- GaAl7O12 in R-3, Cl on O's site, site 18f at 0.0 0.16 0.25: r²SCAN with HSE06 band edges charge-state transition level (+/0) referenced to the VBM 5.83 eV, donor ionization energy (+/0) 1.58 eV
- TmTiGe in P4/nmm: r²SCAN+DMFT at 600 K with a fixed double counting (remark: 4f levels left out) proportion of states on the magnetic ions at the poorer edge of the DMFT band gap, defined as 0 if the gap is absent or set by a broad band 0.00 %
- La3PSe2 in C2/m, monoclinic: r²SCAN+rVV10 La-5d N(EF) per eV per La atom 0.63, La-4f N(EF) per eV per La atom 0.12, P-3p N(EF) per eV per P atom 0.056, Se-4p N(EF) per eV per Se atom 0.057
- NbSi5Mo2Ru4 in I4/mmm: PET-OMAD-S (machine-learned potential) lowest optical phonon frequency at Γ (imaginary shown as negative) 100.5 cm^-1
- Ta6NbPt in Amm2, orthorhombic: DFT-r2SCAN Fermi-level density of states g(EF) in the presence of SOC 0.82 per eV per atom, cohesion energy calculated with SO coupling 7.27 eV/atom
- monoclinic HfO2, (010) plane strained biaxially by -1%: DFT-r2SCAN (remark: without LO-TO splitting) highest phonon wavenumber at q = 0 (without LO–TO splitting) 781 cm^-1 [experimental value: unstrained HfO2 (P21/c): highest zone-centre phonon = 773 cm⁻¹ (Raman scattering)]
- (110)-oriented cubic La2O3 surface, LaO2 termination above O, from the bulk band edges: DFT-r2SCAN surface electron affinity χ 0.60 eV [experimental value: La2O3 (P-3m1): surface electron affinity = 1.9 eV]
- Rh3Pb2S2 in R-3m: DFT-r2SCAN second-order elastic constant C11 169 GPa, second-order elastic constant C12 76.0 GPa, second-order elastic constant C13 60.6 GPa, second-order elastic constant C33 136 GPa, second-order elastic constant C44 44.4 GPa, second-order elastic constant C14 -3.8 GPa
- ScU3Re8 in P3m1: DFT-PBEsol magnetic moment per atom 0.12 μ_B/atom
- Rb2InNp3O12 in C2/m: DFT-r2SCAN magnetic moment per atom 0.00 μ_B/atom
- ZrI3 in Pmmn, orthorhombic: BLYP (remark: it relaxed far from the starting structure) E_f -1.04 eV/atom [experimental value: ZrI3 (phase not stated): formation enthalpy = -397.48 kJ/mol (298 K)]
- C12H14N2OS in P-1, triclinic: r²SCAN+rVV10 shifted to the HSE06 gap zero-frequency electronic refractive index 1.78, ion-clamped dielectric constant 3.17, index of refraction n for 589 nm light 1.82, static electronic birefringence 0.247, birefringence Δn at 589 nm 0.282, Abbe value 23